DFT results

[r²SCAN+D3(BJ)] monoclinic C10H4N4S4 [P2_1/c]: theoretical band gap = 1.7 eV; vs experiment: optical gap 2.61 eV (powder, diffuse reflectance)
[r²SCAN with HSE06 band edges] Pb on InAlP2(001) (remark: this method failed a lab check: a barrier's change between two contacts on one III–V crystal; this method failed a lab check: a barrier's change between two nitrides or other such compounds on Si or Ge): electron barrier = 1.53 eV, hole barrier = 0.71 eV
[DFT-r2SCAN] orthorhombic InS [Pnnm]: bulk modulus = 27 GPa
[r²SCAN+rVV10] Sr (0001) on MgO (100) (remark: this method failed a lab check: work of separation): work of separation = 0.32 J/m²
[HISS] rhombohedral ordered Mg0.4Cd0.2Hg0.4Te [R3m]: volume = 34 Å³/atom
[DFT-r2SCAN] tetragonal ordered Mg0.8Cd0.2S [I-4m2]: density = 2.65 g/cm³, energy above competing phases = 27 meV/atom, cohesive energy = 3.75 eV/atom
[HSE06 + spin-orbit coupling] orthorhombic AlTaO4 [Pbcn], hole-type charge carriers: Seebeck coefficient at 600 K (doping 1e+18 per cm³) = 753 μV/K, Seebeck coefficient at 600 K (doping 1e+19 per cm³) = 554 μV/K, Seebeck coefficient at 600 K (doping 1e+20 per cm³) = 357 μV/K, Seebeck coefficient at 600 K (doping 1e+21 per cm³) = 170 μV/K
[DFT-r2SCAN] orthorhombic CsP4N7 [Pnma]: energy above hull = 0.0 meV/atom, cohesive energy = 4.60 eV/atom, density = 4.00 g/cm³
[r²SCAN+rVV10] tetragonal PtSe(1 0 1) surface [P4_2/m]: surface energy = 1.2 J/m2
[DFT-r2SCAN] Ca3SnN [Pm-3m]: absorption of a small sphere in water (400 to 700 nm) = 8.6 μm²/μm³, absorption of a small sphere in water (700 to 1350 nm) = 19 μm²/μm³
[r²SCAN+U] monoclinic NaMoSiO5 [C2/c]: electron mass (along c) = 0.73 m_e, electron mass (along b) = 2.7 m_e, electron mass (normal to the bc plane) = 4.4 m_e
[DFT-r2SCAN] LuSnSbO6 [P312]: energy above hull = 31 meV/atom, cohesive energy = 5.35 eV/atom, density = 7.42 g/cm³, formation energy with spin-orbit coupling = -2.317 eV/atom
[r²SCAN+rVV10] Tl2SrCdCl6 [R-3]: theoretical band gap = 4.5 eV
[r²SCAN+U] monoclinic Pb2CoWO6 [C2/m]: volume = 13 Å³/atom
[r²SCAN+rVV10] Im-3m Mo(111) on R-3c Ti2O3(0001): work of separation = 2.79 J/m², shortest distance across = 2.15 Å, contact potential = 0.48 eV
[DFT-r2SCAN] Dy3PbC [Pm-3m] (remark: metallic, and in good metals electrons carry most of the heat): bulk over shear modulus = 1.33, longitudinal sound speed = 4.13 km/s, transverse sound speed = 2.53 km/s, mean sound speed = 2.80 km/s, Debye temperature = 291 K, minimum lattice thermal conductivity = 0.63 W/(m K)